Within r²SCAN, AgCu2Br4 [I-4] is found to have an atomic volume of 26.9 A^3/atom.

rhombohedral Na4BiIn3S8 [R-3m, No. 166] was studied in r²SCAN, where its electron occupation of the 3p subshell per sulfur atom equals 4.9 and its occupied S 3p band center relative to the valence band maximum equals -2.19 eV.

Within rev-vdW-DF2, orthorhombic BaSeI [Immm, No. 71] is found to have a calculated band-gap energy of 2.07 eV.

orthorhombic CsPbBr3 [Pnma] was studied in DD-RSH-CAM with spin-orbit coupling, where its calculated DD-RSH-CAM minimum direct gap minus fundamental gap equals 0.00 eV.

Within r²SCAN+U, α-FeSO4 is found to have a formation enthalpy of -1.64 eV/atom. Measurements on it find a formation enthalpy of -1.61 eV/atom (powder, 298.15 K, enthalpy of solution).

a rhombohedral Sr6Ni5O15(10-11) slab [R32, No. 155] (O-terminated, with SrNi beneath, from the bulk band edges) was studied in r²SCAN+U, where its E_vac − E_CBM equals 3.34 eV.

monoclinic Nb3BrCl7 [Cm, No. 8] was studied in r²SCAN+rVV10, where its K_0 equals 31 GPa.

Within r²SCAN, orthorhombic ScHf3 [Pmmn, No. 59] is found to have a bare Drude plasma energy of 3.25 eV, a minimum unscreened ħω_p over polarizations of 3.11 eV, an energy of the lowest-lying plasmon of 7.48 eV, a solar absorptance α_s (opaque) of 44 %, a luminous transmittance T_lum for a 10 nm thin film of 19 % and a hyperbolic bandwidth of 0.00 eV.

SrLa8Co4 [I4/m] was studied in r²SCAN, where its Im ε_inter at ħω = 3 eV equals 13 and its Im ε_inter at ħω = 5 eV equals 3.7.

orthorhombic BaSr2S3 [Immm, No. 71] (temperature: 300 K) was studied in r²SCAN+rVV10, where its lattice thermal conductivity (k_L) equals 6.0 W/(m K), its k_L (no isotope scattering) equals 6.1 W/(m K), its lattice thermal conductivity at a crystallite size of 100 nm equals 3.5 W/(m K), its lattice contribution to the thermal diffusivity equals 4.4 mm²/s, its C_V equals 1.36 MJ/(m³ K) and its heat-capacity-weighted phonon–phonon linewidth in per cent of frequency equals 1.4.

orthorhombic HfCuZn2 [Cmcm, No. 63] was studied in r²SCAN, where its optical absorption per unit volume of a small spherical particle in water between 400 and 700 nm equals 16 μm²/μm³ and its optical absorption per unit volume of a small spherical particle in water between 700 and 1350 nm equals 4.8 μm²/μm³.

Positive charge carriers (holes) in orthorhombic YAuO3 [Pbcm, No. 57] was studied in r²SCAN + spin-orbit coupling, where its maximum S²σ/τ at 300 K equals 21 ×10¹⁰ W/(m K² s), its maximum S²σ/τ at 600 K equals 28 ×10¹⁰ W/(m K² s) and its maximum S²σ/τ at 900 K equals 29 ×10¹⁰ W/(m K² s).

N-type conduction in tetragonal Be2GeSiAs4 [I-4, No. 82] was studied in HSE06 + spin-orbit coupling, where its 900 K Seebeck coefficient when doped to 1e+18 carriers per cubic centimeter equals -522 μV/K, its 900 K Seebeck coefficient when doped to 1e+19 carriers per cubic centimeter equals -330 μV/K and its 900 K Seebeck coefficient when doped to 1e+20 carriers per cubic centimeter equals -172 μV/K.

the BiScO3/BaGeO3 heterojunction grown on BiScO3(001) was studied in a dielectric-dependent hybrid + spin-orbit coupling (remark: this method failed a lab check: barrier for electrons), where its electron barrier from BiScO3 into BaGeO3 equals -2.346 eV.

Within r²SCAN+U, monoclinic RaLaCo2O5 [C2/m, No. 12] is found to have a magnetization of 0.092 T.

monoclinic Sr4Ru2CoNiSi4 [C2, No. 5] was studied in HSE, where its density of states N(E) averaged over approximately E_F ± 0.4 eV equals 0.516 states/eV per atom.

monoclinic C4H12CuN10O2 [P21/c, No. 14] was studied in r²SCAN+rVV10 shifted to the HSE06 gap, where its energy at which direct absorption first reaches 1 per micrometre equals 4.25 eV, its calculated absorption threshold measured from the band-gap energy equals 0.15 eV, its energy at which direct absorption first reaches 10 per micrometre equals 6.18 eV, its direct absorption coefficient at 589 nm equals 0.00 per μm and its η_max of an ideal 0.5 μm thick solar cell (direct transitions only) equals 0.0 %.

Within r²SCAN, hexagonal NiAuSe2 [P63/mmc, No. 194] is found to have a density of states at the Fermi level with spin-orbit coupling of 0.28 per eV per atom.

Within r²SCAN, ZnGaAlSe4 [I-4] is found to have an rms displacement of Zn along c at 298 K of 0.116 angstrom, an rms displacement of Zn perpendicular to c at 298 K of 0.110 angstrom, an rms displacement of Ga along c at 298 K of 0.100 angstrom, an rms displacement of Ga perpendicular to c at 298 K of 0.097 angstrom, an rms displacement of Al along c at 298 K of 0.092 angstrom and an rms displacement of Al perpendicular to c at 298 K of 0.103 angstrom.

Within r²SCAN, orthorhombic Sr2Zn3Ge [Fmmm, No. 69] is found to have a formation enthalpy of -0.41 eV/atom.

Within r²SCAN, hexagonal La5Si3C [P63/mcm, No. 193] is found to have a mean ε2 over 800–2500 nm (interband only, no Drude term) of 22.

Within r²SCAN with HSE06 band edges, a native O interstitial in fresnoite (Ba2TiSi2O8) is found to have a number of unpaired electrons in the +2 charge state of 2, a number of unpaired electrons in the 0 charge state of 0.00 and a number of unpaired electrons in the -2 charge state of 0.00.

orthorhombic Y2CoRhGa [Imm2, No. 44] was studied in r²SCAN, where its mean combined spin moment of each Co atom and the polarization it induces equals 1.04 μ_B.

Mg2P2Se6 [C2/m] was studied in HSE, where its calculated band-gap energy equals 2.89 eV.

rhombohedral SbNiF6 [R-3, No. 148] was studied in GGA-PBEsol, where its atomic volume equals 15.0 A^3/atom.

C2/c Nb2O5(100) on P63mc AlN(11-20) was studied in r²SCAN+rVV10, where its separation work equals 2.67 J m⁻², its minimum interfacial distance equals 1.81 angstrom and its interface dipole potential equals 1.23 eV.

Within MVS, monoclinic KOsOCl4 [C2/m, No. 12] is found to have a density of states N(E) averaged over approximately E_F ± 0.2 eV of 0.405 states/eV per atom and a spin polarization around the Fermi energy of -53.08 %.

Na3Li3MgCl8 [R-3m] was studied in r²SCAN, where its ΔE_hull equals 8 meV atom⁻¹, its cohesion energy equals 3.43 eV/atom and its mass density equals 2.15 g cm⁻³.

Within r²SCAN+rVV10, monoclinic C8H14N4NiO8 [C2/c, No. 15] is found to have a V_zz at the Ni nucleus of -1.02 ×10²¹ V/m², a quadrupole asymmetry parameter for nickel of 0.18, an absolute value of the nuclear quadrupole coupling constant of nickel of 4.01 MHz and a frequency of the uppermost Ni NQR line of 2.01 MHz.

monoclinic Ag2Bi2US6 [C2/m, No. 12] was studied in r²SCAN+rVV10, where its atomic volume equals 23.5 A^3/atom.

CuFe2(P2O7)2 [P21/c] was studied in r²SCAN+U, where its N_V (300 K) equals 1.2e+20 per cm³, its energy offset ΔE to the next same-spin valence band equals 0.00 eV and its ΔE to VB top of opposite spin equals 0.36 eV.

Within GGA-PBEsol, rhombohedral NiCuAl2 [R3m, No. 160] is found to have a c33 of 299.9 GPa, a c44 of 66.79 GPa, an intraband plasma frequency ω_p (isotropic average) of 5.890 eV, a basal-plane Drude plasma energy ħω_p of 5.306 eV, an unscreened plasma frequency along c of 6.911 eV and a bulk resistivity × MFP, directional mean of 10.65 10⁻¹⁶ Ω m².